DFT results

## TaN-terminated TaN(10−11) (tungsten carbide structure)–Ru(0001) interface
r2SCAN+rVV10 results
ideal work of separation (W_sep): 4.10 J m⁻²
work of adhesion (limited to the metal's work of cohesion): 4.10 J m⁻²
equilibrium contact angle: 74.6 °
interfacial separation: 2.07 Å

## Sr5CaO6 [C2/m], at 300 K
r²SCAN results
phonon thermal conductivity: 6.6 W/(m·K)
monoisotopic lattice thermal conductivity: 6.6 W/(m·K)
lattice thermal conductivity including grain-boundary scattering (100 nm grains): 3.7 W/(m·K)
lattice thermal diffusivity (D_lat): 3.0 mm²/s
CV per unit volume: 2.22 MJ/(m³ K)
specific-heat-weighted anharmonic phonon linewidth in percent of frequency: 3.0

## a-Si33S67
r2SCAN with HSE06's shift results
remark: a learned potential made the glass
refractive index at 1550 nm: 1.840

## MnN5Y4 [Immm]
r²SCAN results
magnetic moment: 0.00 μ_B/atom

## MnNi15Sn4 [P4/mmm]
r²SCAN results
magnetic moment: 0.35 μ_B/atom

## 21R-CSi
r²SCAN results
lowest zone-centre optic mode frequency (negative when imaginary): 129.2 cm^-1
average electronic part of the relative permittivity: 6.598
static refractive index n(0) averaged over directions: 2.569
birefringence n∥ − n⊥ relative to the optic axis: 0.035
measured: CSi (21-layer polytype, R3m): size of the birefringence 0.0382 (doped, at 584 nm, interference fringes in a prism); CSi (3C, F-43m): electronic permittivity 6.5; CSi (4H, P63mc): refractive index 2.7 (298 K)

## AlGaLu6N2 [Fm-3m], on the lattice of Sc6AlGaN2
PBEsol results
lowest zone-centre optic mode frequency (negative when imaginary): 33.89 cm^-1

## IrSiY2 [P2_1/m]
r²SCAN results
perceptual lightness L*: 73
redness (a*): 4
b*: 7
colour coordinate C* (CIELAB): 8

## B3Re7 [P6_3mc]
r²SCAN results
unscreened free-electron (Drude) plasma energy: 3.16 eV
lowest unscreened intraband plasma energy over electric-field directions: 3.09 eV
solar energy absorption of an opaque layer: 38 %
T_vis of a 10 nm film: 16 %
spectral width of the indefinite-permittivity range: 0.00 eV
mean ε2 over 800–2500 nm (interband only, no Drude term): 61

## O8P2SnTi [P2_1/m]
r²SCAN results
energy above the ground-state hull: 73 meV/atom
cohesive energy: 5.55 eV per atom
density: 3.67 g cm⁻³
E_form (SOC): -2.428 eV per atom

## C16H30Si2 [P-1], at 1 GPa
r2SCAN+D3(BJ) results
cell length a: 5.987 Å
unit-cell parameter c: 8.667 Å
density: 1.171 g cm⁻³
mean nearest-neighbour distance: 1.150 Å
shortest Si nearest-neighbour distance: 1.866 Å
longest Si–X distance (X = first-shell neighbor): 1.883 Å
measured: C16H30Si2 (P-1): a = 6.363, b = 8.963, c = 9.157 Å (single crystal, 178 K, single-crystal X-ray diffraction, on the paper's own axes)

## AlCuPdZr [P6_3mc]
r²SCAN results
Zr-site Vzz: -6.15 ×10²¹ V/m²
asymmetry parameter η of the Zr EFG tensor: 0.00
modulus of the zirconium nuclear quadrupole coupling e²Qq/h: 26.2 MHz
highest Zr NQR frequency: 7.85 MHz
Pd-site Vzz: 0.06 ×10²¹ V/m²
asymmetry parameter η of the Pd EFG tensor: 0.00

## V3Al [Fm-3m]
r²SCAN results
band-gap shift per unit pressure: -8.1 meV/GPa
computed ∂Eg/∂(ln V): 1.20 eV
computed slope of the minimum direct gap vs. ln(V/V0): 1.20 eV
d ln M/d ln V: 1.22
bulk modulus B: 148 GPa

## Cd2Si2PSbAs2 [C2]
r²SCAN results
remark: without LO-TO splitting
highest phonon wavenumber at q = 0 (without LO–TO splitting): 447 cm^-1

## CeEu2O6Ta [P2_1/c]
r2SCAN+U results
energy above the ground-state hull: 20 meV/atom
density: 8.17 g cm⁻³

## Ca2AgZn2 [C2/c]
r²SCAN results
interband contribution to ε2 at 3 eV: 3.5
interband contribution to ε2 at 5 eV: 3.6

## Cd5S2Te4Zn [P3m1]
PET-MAD-S 1.6 (machine-learned potential) results
lowest zone-centre optic mode frequency (negative when imaginary): 18.45 cm^-1

## BaSb [P-62m], holes
HSE06 with spin–orbit coupling results
maximum S²σ/τ at 300 K: 3.0 ×10¹⁰ W/(m K² s)
maximum S²σ/τ at 600 K: 7.5 ×10¹⁰ W/(m K² s)
maximum S²σ/τ at 900 K: 12 ×10¹⁰ W/(m K² s)

## I3PbTl [Cmcm]
r2SCAN with spin–orbit coupling results
intrinsic carrier density at 900 K: 2.4e+15 cm^-3

## Cu2Te4W [P-42m]
r2SCAN+rVV10 results
energy above the ground-state hull: 45 meV/atom
cohesive energy: 3.85 eV per atom
density: 6.88 g cm⁻³
E_form (SOC): -0.037 eV per atom

## BiGaIn5 [P4/mmm]
r²SCAN results
450 nm reflectance: 81 %
550 nm reflectance: 82 %
633 nm reflectance: 84 %
650 nm reflectance: 84 %

## Ga2SSe2 [Imm2], at 300 K
r2SCAN+rVV10 results
median group velocity of heat-carrying phonons along the direction of highest thermal conductivity: 1.7 km/s
median lifetime of heat-carrying phonons along the direction of highest thermal conductivity: 26 ps

## AgMgPO4 [I-4]
r²SCAN results
B/G ratio: 3.86
longitudinal wave speed cL: 5.17 km/s
vt: 2.27 km/s
average elastic wave velocity vm: 2.56 km/s
Debye temperature TD: 313 K
minimum lattice thermal conductivity κ_min: 0.91 W/(m·K)

## ScRhSnAl4 [P4/mmm]
HSE06 results
B0: 105 GPa

## I3S24Sb [R3m]
r2SCAN+rVV10 results
ab-plane effective electron mass: 1.5 mₑ
electron effective mass along [001]: 4.6 mₑ

## ThHSI [R3m]
r2SCAN+rVV10 results
Bader partial charge averaged over Th sites: 2.28 e
Bader partial charge averaged over H sites: -0.60 e
Bader partial charge averaged over S sites: -1.14 e
Bader partial charge averaged over I sites: -0.54 e

## La3O12Sb5 [I-43m]
r²SCAN results
La-site Vzz: -20.7 ×10²¹ V/m²
asymmetry parameter η of the La EFG tensor: 0.00
modulus of the lanthanum nuclear quadrupole coupling e²Qq/h: 103 MHz
highest La NQR frequency: 22.1 MHz

## S5SeTa2W [Cm]
r2SCAN+rVV10 results
B0: 55 GPa

## Cl2H5P [Imm2]
HSE06+D3(BJ) results
electron effective mass: 0.48 mₑ

## ordered Hf0.2Ti0.8Rh [P4/mmm]
r²SCAN results
Hf-5d N(EF) per eV per Hf atom: 0.98
Ti-3d N(EF) per eV per Ti atom: 1.36
Rh-4d N(EF) per eV per Rh atom: 0.71

## chalcopyrite AgInS2 [I-42d]
vdW-DF3-opt2 results
formation energy: -0.44 eV per atom

## C16H4N2S2F6 [P-1]
r2SCAN+rVV10 results
electron mass 13° off the a-axis: 9.3 mₑ
effective mass of electrons (13° from the normal to the a–c plane): 15 mₑ